First-principles data

| Compound | Space group | System | expt. | Method | Remark | Result |
|---|---|---|---|---|---|---|
| VFe | Fd-3m | - | VFe (Pm-3m): shear modulus 65.6 GPa (ultrasonic pulse-echo) | r2SCAN meta-GGA | - | modulus of rigidity 89 GPa; elastic modulus 220 GPa |
| BaZr(BO3)2 | R-3 | - | - | r2SCAN meta-GGA | - | mean net atomic charge of Ba from Bader analysis 1.69 e; mean net atomic charge of Zr from Bader analysis 2.76 e; mean net atomic charge of B from Bader analysis 2.42 e; mean net atomic charge of O from Bader analysis -1.55 e |
| FrSr2Nb3O10 | P4/mmm | - | - | HSE06 hybrid DFT | - | theoretical direct gap Eg^dir 3.34 eV; theoretical Eg (with SOC) 2.87 eV; theoretical Eg^dir (with SOC) 3.31 eV |
| NaScTe2 | R-3m | - | - | r2SCAN shifted to the HSE06 gap + SOC | - | zero-frequency electronic refractive index 2.77; high-frequency relative permittivity 7.66; n at 589 nm 3.39; birefringence Δn at long wavelengths 0.294; birefringence at 589 nm 0.716; energy at which direct absorption first reaches 1 per micrometre 1.84 eV |
| Sc2Se3 | Fddd | - | band gap 2.13 eV | r2SCANh | - | theoretical energy band gap 1.52 eV |
| Bi(BF4)3 | P63/m | holes | - | r2SCAN + SOC | The holes are so heavy that they may hop rather than move in bands, which the calculation assumes | thermopower at 600 K for a doping level of 1e+18 cm⁻³ 812 μV/K; thermopower at 600 K for a doping level of 1e+19 cm⁻³ 613 μV/K; thermopower at 600 K for a doping level of 1e+20 cm⁻³ 415 μV/K; thermopower at 600 K for a doping level of 1e+21 cm⁻³ 213 μV/K |
| Ti5Mn4Rh | P4/mmm | - | - | r2SCAN meta-GGA | - | density ρ 6.79 g/cm3 |
| Gd3Ag2Al7 | R-3m | - | - | r2SCAN meta-GGA | - | DOS at EF 0.34 per eV per atom |
| I41/amd Mg2NF(101) on R3m MoS2(0001) | - | - | - | r2SCAN+rVV10 with HSE06 band edges | - | barrier height for holes going from the film to the substrate 0.380 eV; barrier height for electrons going from the substrate to the film 2.64 eV |
| BeCdGe2P4 | I-4 | Al on Ge's site, site 2b at 0 0 0.5, in the growth that favours it most | - | r2SCAN with HSE06 band edges | - | formation energy for EF in the middle of the band gap 0.02 eV |
| Si7C4Ge3 | P1 | neutral missing Si atom (V_Si) (site 6 of 7), 28-atom supercell, referenced to the pure elements | - | HSE06 hybrid DFT | doubtful: it includes the strain energy of another functional's geometry | formation energy E_f 4.70 eV |
| C18H16FNO2 | P2_1 | - | - | r2SCAN+rVV10 shifted to the HSE06 gap | - | energy at which direct absorption first reaches 1 per micrometre 3.86 eV; theoretical absorption onset relative to the band gap 0.01 eV; energy at which direct absorption first reaches 10 per micrometre 3.86 eV; coefficient of direct absorption for 589 nm light 0.00 per μm; theoretical maximum power conversion efficiency of a 0.5 μm thick solar cell from direct absorption 0.1 % |
| Pt7Ga2Sn | I4/mmm | - | - | r2SCAN meta-GGA | - | interband imaginary permittivity ε″ at 3 eV 14; interband imaginary permittivity ε″ at 5 eV 6.2 |
| Tl2ZnGeTe4 | I-42m | - | - | r2SCAN+rVV10 | - | formation energy from the elements -0.33 eV/atom |
| SiO2 (001) [P4_12_12] on a LiZnN (110) [F-43m] substrate, lattice match 3 | - | - | - | r2SCAN+rVV10 | - | closest atomic contact across the interface 1.71 Å |
| TiCu4Zn | Pmmm | - | - | r2SCAN meta-GGA | - | magnitude of the Zn quadrupole coupling constant 1.46 MHz; max. NQR freq. (Zn) 0.406 MHz |